HfZrSnS6 [R3], on the lattice of HfTiSnS6; Hartree-Fock; calculated lowest direct band-gap energy E_dir 8.176 eV
Ca5SnSe6 [C2/m]; r2SCAN+rVV10 (remark: without LO-TO splitting); ω_max(Γ) 241 cm^-1
cubic Laves phase ZrCo2; DFT (PBEsol); net magnetization 0.00 μB per atom
Sm3Au3Bi4 [#220], Bi self-interstitial (Bi_i); r2SCAN+rVV10 with HSE06 band edges (remark: 4f levels left out); trap level Et − Ev (3+/2+) 0.35 eV; trap depth Ec − Et (3+/2+) 0.42 eV; trap level Et − Ev (2+/+) 0.40 eV; trap depth Ec − Et (2+/+) 0.37 eV; trap level Et − Ev (+/0) 0.77 eV; trap depth Ec − Et (+/0) 0.00 eV
BBi [P-1]; r2SCAN+rVV10; volume 21.9 Å³ per atom
InGa4P5 [#82]; HSE06 hybrid DFT; calculated largest energy gap near the Fermi level 2.326 eV; calculated ε(lowest unoccupied) − ε(highest occupied) 2.326 eV
ZrNbAl4 [#216]; r2SCAN meta-GGA; σ_abs/V for a small spherical nanoparticle in water at λ = 400–700 nm 11 μm²/μm³; σ_abs/V for a small spherical nanoparticle in water at λ = 700–1350 nm 5.6 μm²/μm³
K3Al(PO4)2 [C2/m]; r2SCAN meta-GGA; electron effective mass for density of states calculations 0.50 m_e; Nc at 300 K 8.9e+18 cm⁻³; energy distance from the lowest conduction band to the next 1.77 eV; hole effective mass mh* 2.2 m_e; valence-band density-of-states effective mass 4.4 m_e; effective density of states in the valence band at 300 K 2.3e+20 cm⁻³
junction between In0.5625Ga0.4375As and In0.75Al0.25As on In0.625Al0.375As(001); HSE06 + SOC; CBM of In0.75Al0.25As relative to In0.5625Ga0.4375As 0.209 eV; VBM of In0.5625Ga0.4375As relative to In0.75Al0.25As 0.117 eV; calculated band gap of In0.5625Ga0.4375As 0.540 eV; calculated band gap of In0.75Al0.25As 0.866 eV
W3MoTe2Se2S4 [P3m1]; HSE06 hybrid DFT; calculated SOC-corrected band gap 0.00 eV
Cs2KPaS4 [P2/m]; r2SCAN+rVV10; number of electrons in occupied 5p states per Cs atom 6.0; centroid of the occupied Cs 5p PDOS (E_VBM = 0) -8.20 eV; number of electrons in occupied 3p states per K atom 6.0; centroid of the occupied K 3p PDOS (E_VBM = 0) -12.42 eV; number of electrons in occupied 6d states per Pa atom 2.7; number of electrons in occupied 5f states per Pa atom 1.7
Li4Sr3SnGeN6 [#8]; MS0; ΔEf -0.59 eV per atom
Cu2AlBSe4 [I-4], (102) surface; r2SCAN meta-GGA; surface energy γ 0.45 J m⁻²
Y2Cu2Zn [#71]; r2SCAN meta-GGA; magnetic moment at the Y site 0.07 μB
Pmn21 Ag3AsS4(010) on F-43m AlP(111)A; r2SCAN+rVV10 with HSE06 band edges; VBM of Ag3AsS4 relative to AlP -0.22 eV; CBM of Ag3AsS4 relative to AlP -0.90 eV
Sn3GeO8 [#115], under an applied pressure of 2.5 GPa; r2SCAN meta-GGA; lowest zone-center optical phonon frequency (negative if imaginary) 52.53 cm^-1; orientationally averaged electronic relative permittivity εr,∞ 3.756; directionally averaged long-wavelength refractive index 1.938; double refraction (ne − no) 0.021
LaInO3 [#194], (0001) biaxial strain, ε = -1.2%; PET-OMat-S (machine-learned potential); volume 15.9 Å³ per atom; vs experimental value: unstrained LaInO3 (Pnma): volume 13.97 Å³/atom (295 K, diffraction)
Rb3Tl2Br9 [#164]; r2SCAN+rVV10; K/G 2.90; longitudinal acoustic velocity 2.44 km/s; transverse speed of sound 1.18 km/s; average sound velocity 1.33 km/s; TD 122 K; κ_min 0.25 W m-1 K-1
Sr2CuRuO6 [#8]; r2SCAN meta-GGA (remark: may be too low, without LO-TO splitting); ω_max 694 cm^-1
TaCoAg [Cmcm], -0.8% uniaxial strain along [010]; r2SCAN meta-GGA; density of electronic states g(E) within roughly 0.2 eV on either side of the Fermi level 0.593 states/eV per atom; strain energy 0.559 meV/atom; axial stress under uniaxial loading (tensile positive) -1.272 GPa
MgCdZn2S4 [#156]; PET-OMat-S+D3(BJ) (machine-learned potential); volume 21.5 Å³ per atom
R-3m Y2C(0001) on P-4m2 InGaSb2(112) [zincblende (110)]; r2SCAN+rVV10 (remark: this method failed a lab check: work of separation); work of separation per unit area 2.08 J m⁻²
Ti10AlGa [#12]; DFT (PBEsol); ΔEf -0.19 eV per atom
Ti2FePdCu2Al2 [#115]; r2SCAN meta-GGA; D(EF) 0.59 per eV per atom
LaY4Al2, (11-20) thin film, ≈8-Å-thick layer, indices in the ordered crystal's lattice basis; HSE06 hybrid DFT; calculated band gap Eg 0.00 eV
Sr3Ga2Ge2 [#12]; r2SCAN meta-GGA; plasma frequency ωp 2.79 eV; square root of the mean-square Fermi velocity 4.76 ×10⁵ m/s; product of resistivity and mean free path 31.2 ×10⁻¹⁶ Ω m²; minimum plasma frequency 1.88 eV; largest principal value of ωp 3.53 eV; ρλ product along the best axis 20.9 ×10⁻¹⁶ Ω m²
MoSeS [#164], Se on the Mo site (SeMo), in the growth environment that most promotes this defect; r2SCAN+rVV10 with HSE06 band edges (remark: further charges may be stable); formation energy E_f of the defect with charge +2 for a Fermi level at the top of the valence band 3.99 eV; formation energy E_f of the defect with charge +1 for a Fermi level at the top of the valence band 3.71 eV; formation energy E_f of the defect with charge 0 for a Fermi level at the top of the valence band 3.50 eV; formation energy E_f of the defect with charge -1 for a Fermi level at the top of the valence band 4.12 eV; formation energy E_f of the defect with charge -2 for a Fermi level at the top of the valence band 5.29 eV
AgAl3As2Se2 [P-4m2]; r2SCAN+SOC; CBM effective mass 0.16 m_e
CrB-type TaB, dilute limit of Te doping; r2SCAN meta-GGA (remark: it replaces Ta); heat of solution ΔH_sol at the solubility limit 6.40 eV; volume change 6.5 Å³ per solute atom
Ga4TiO8 [C2/m], O vacancy, site 4i at 0.17 0 0.22; DD-RSH-CAM (remark: further charges may be stable); trap level Et − Ev (2+/+) 4.42 eV; trap level Et − Ev (+/0) 5.04 eV; trap depth Ec − Et (+/0) 0.82 eV
Sn2O3 [R-3]; HSE06+D3; calculated Eg^dir 3.57 eV; ρ 5.81 g cm⁻³; E_hull (compound itself excluded from the hull) 100 meV/atom
CoPd2RuGe8 [#5]; DFT (PBEsol); volume 15.9 Å³ per atom